r2SCAN+rVV10 predicts that monoclinic PaCCl (C2/m, no. 12) has an average volume per atom of 19.9 Å³/atom.

r2SCAN+rVV10 gives orthorhombic Sb₃AsS₆ (Pmc2₁, no. 26) an electric field gradient V_zz at As of -14.3 ×10²¹ V/m², a quadrupole asymmetry parameter for arsenic of 0.02, an As NQCC (absolute value) of 108 MHz and a maximum arsenic nuclear quadrupole resonance (NQR) frequency of 53.9 MHz.

r2SCAN meta-GGA predicts that monoclinic LaHfF₇ (P2₁, no. 4) (remark: signs depend on the cell's orientation) has a piezoelectric modulus e34 of -0.01 C m⁻² and a piezoelectric modulus e36 of -0.04 C m⁻².

DD-RSH-CAM gives interstitial S in orthorhombic ordered MgSe₀.₈S₀.₂ (Immm, no. 71) a (0/1+) donor level above the valence band of 0.24 eV and a (0/1+) donor level below the conduction band of 2.91 eV.

r2SCAN+rVV10 gives Fm-3m Cu(111) on C2/c Y2GeO5(20-1), fit 3 a closest atomic contact across the interface of 1.96 angstrom and an interface dipole barrier of 1.26 eV.

vdW-DF-cx gives hexagonal Mo₂TiN (P6₃/mmc, no. 194) (remark: doubtful: it includes the strain energy of another functional's geometry) an E_f of -0.31 eV atom⁻¹.

r2SCAN meta-GGA predicts that tetragonal CaAu₃Ga₄ (P4/mmm, no. 123) has an elastic constant C11 of 106 GPa, an elastic constant C12 of 58.2 GPa, an elastic constant C13 of 80.9 GPa, an elastic constant C33 of 113 GPa, an elastic constant C44 of 24.8 GPa and an elastic constant C66 of 17.8 GPa.

r2SCAN meta-GGA gives RbCrS2O8 (P-3) a unit-cell parameter a of 4.796 angstrom, a lattice parameter c of 8.327 angstrom, a theoretical density of 3.299 g/cc and an avg. NN distance r_NN of 1.635 angstrom. As measured, it has a = 4.785, c = 8.368 Å (298 K, neutron powder diffraction).

SevenNet-l3i5+D3(BJ) (machine-learned potential) gives monoclinic Mo₂SSe₂Te (Pm, no. 6) (under biaxial strain of +1% in the (001) plane) a lowest zone-centre optic mode frequency (negative when imaginary) of 80.92 1/cm.

r2SCAN+rVV10 predicts that amorphous (HfO₂)₀.₇₈₈(Nb₂O₅)₀.₂₁₂ (remark: a learned potential made the glass; this method failed its lab check; its conductivities tend to be low) has a k_AF (T = 300 K) of 0.839 W/m·K and a thermal diffusivity coefficient at room temperature of 0.338 mm²/s.

r2SCAN meta-GGA gives monoclinic Tb₂Rh₃Si₅ (C2/c, no. 15) an average atomic basin volume of terbium from Bader analysis of 15.9 Å³, an average atomic basin volume of rhodium from Bader analysis of 19.5 Å³ and an average atomic basin volume of silicon from Bader analysis of 14.5 Å³.

r2SCAN meta-GGA gives Pt5InP (P4/mmm) (remark: metallic, and in good metals electrons carry most of the heat) a Wiedemann–Franz electronic thermal conductivity at room temperature of 43 W/m·K, a K/μ of 3.42, a longitudinal elastic wave velocity (v_l) of 4.31 km/s, a shear sound velocity of 1.98 km/s, an average speed of sound of 2.23 km/s, a θ_D of 264 K and a minimum lattice contribution to the thermal conductivity of 0.73 W/m·K.

r2SCAN meta-GGA predicts that tetragonal Sr₂PdCu₄Si₃ (P-4m2, no. 115) has a reflectivity at 450 nm of 50 %, a reflectivity at 550 nm of 49 %, a reflectivity at 633 nm of 57 % and a reflectivity at 650 nm of 58 %.

r2SCAN meta-GGA gives rhombohedral KAgN₂S₆ (R3m, no. 160) (remark: doubtful: the cell and its end members may not have kept one structure) a mixing energy relative to KNS₃ and AgNS₃ in the R3m structure of 17.24 meV per atom.

DFT (PBEsol) predicts that orthorhombic Ru₂PdNi₃GeSi₂ (Amm2, no. 38) (Amm2 configuration, 33% heteroatomic pairs) has an E_f of -0.50 eV atom⁻¹.

r2SCAN meta-GGA predicts that MgAgAs (F-43m) has a shear elastic modulus of 26.8 GPa, a Young modulus of 71.0 GPa, a lateral contraction ratio ν of 0.32, a theoretical density of 5.54 g/cc, a hydrostatic bulk modulus of 67.1 GPa and a universal anisotropy of 0.12.

r2SCAN+rVV10 predicts that tetragonal YSi₂(001)/hexagonal LaSeF(10-10) has a closest atomic contact across the interface of 2.23 angstrom and an interface dipole barrier of 0.85 eV.

rVV10 predicts that a nanosheet of triclinic CuAsO₂ (P-1, no. 2) (3-layer slab) has a cleavage energy E_cl of 0.43 J m⁻².

DFT (PBEsol) gives the (0 0 1) monoclinic Co₃Pt₄Ni₂ surface (C2/m, no. 12) (15.0 Å thick) an electronic density of states near the Fermi level (within about 0.2 eV) of 1.278 states/eV per atom, a near-E_F spin polarization of -59.62 % and a largest atomic spin magnetic moment of 2.096 μB.

r2SCAN and HSE06 gives hexagonal Sr₆MnN₅ (P6₃/mcm, no. 193) a wavenumber ν̃ of the most intense IR line of 668 1/cm, an IR intensity of the most intense mode of 3135 km/mol, a summed IR intensity ΣI_IR of 9653 km/mol and an ω_LO,max of 721 1/cm.

HSE06 hybrid DFT predicts that monoclinic Tl₂IrBr₂Cl₄ (C2/m, no. 12) has a calculated E_g of 0.40 eV.

r2SCAN meta-GGA gives the (031) surface of CaZn2 (Imma) a γ_surf of 0.93 J m⁻².

r2SCAN+rVV10 predicts that InGe2Te3 (Immm) has a shear elastic modulus of 27.3 GPa, a Young modulus of 69.3 GPa, a lateral contraction ratio ν of 0.27, a theoretical density of 6.51 g/cc, a hydrostatic bulk modulus of 49.0 GPa and a universal anisotropy of 2.2.

r2SCAN+rVV10 gives rhombohedral TlErSe₂ (R-3m, no. 166) (evaluated at temperature T = 300 K) a κ_ph of 1.6 W/m·K, a lattice thermal conductivity κ_pure of isotopically pure material of 1.6 W/m·K, a phonon thermal conductivity for a grain size of 100 nm of 1.2 W/m·K, a thermal diffusivity α (lattice only) of 1.1 mm²/s, a C_V per unit volume of 1.45 MJ/(m³ K) and a heat-capacity-weighted anharmonic linewidth (% of frequency) of 2.5.

DFT (PBEsol) gives InVO2 (R-3m) (remark: without LO-TO splitting) a maximum zone-center phonon frequency (no LO-TO splitting) of 486 1/cm.

r2SCAN meta-GGA gives cubic UNi₄Zn (F-43m, no. 216) a Zn NQCC (absolute value) of 0.958 MHz and a maximum zinc nuclear quadrupole resonance (NQR) frequency of 0.287 MHz.

r2SCAN meta-GGA gives orthorhombic Y₂Pd₂Cu (Immm, no. 71) an elastic constant C11 of 142 GPa, an elastic constant C12 of 103 GPa, an elastic constant C13 of 72.9 GPa, an elastic constant C22 of 125 GPa, an elastic constant C23 of 71.6 GPa and an elastic constant C33 of 151 GPa.

r2SCAN shifted to the HSE06 gap gives tetragonal LiAgCl₂ (P-4m2, no. 115) a n(0) of 1.72, an optical dielectric constant of 2.95, an index of refraction n for 589 nm light of 1.74, a long-wavelength birefringence of 0.024, a Δn at 589 nm of 0.026 and an Abbe number of 37.

r2SCAN meta-GGA predicts that cubic DyAg₂In (Fm-3m, no. 225) has a ħω_p (intraband, unscreened) of 4.93 eV, an energy of the lowest plasmon mode of 11.81 eV, a solar absorptance α_s (opaque) of 43 %, a daylight transmittance of a 10 nm film of 24 % and an avg. Im ε_inter for λ from 800 to 2500 nm of 20.

r2SCAN shifted to the HSE06 gap predicts that orthorhombic Ba₂PdF₆ (Cmce, no. 64) has a n(0) of 1.56, an optical dielectric constant of 2.42, an index of refraction n for 589 nm light of 1.57, a long-wavelength birefringence of 0.024, a Δn at 589 nm of 0.026 and an Abbe number of 62.

DFT (PBEsol) gives a neutral Te antisite on the Se site in orthorhombic MgHg₃Se₂Te₂ (Cmm2, no. 35) (32-atom supercell, referenced to the pure elements) a defect formation energy of 0.28 eV.

r2SCAN meta-GGA gives monoclinic Rh₂Zn₆Ga (C2/m, no. 12) a shear elastic modulus of 48.2 GPa, a Young modulus of 129 GPa, a lateral contraction ratio ν of 0.34, a theoretical density of 8.97 g/cc, a hydrostatic bulk modulus of 134 GPa and a universal anisotropy of 1.6.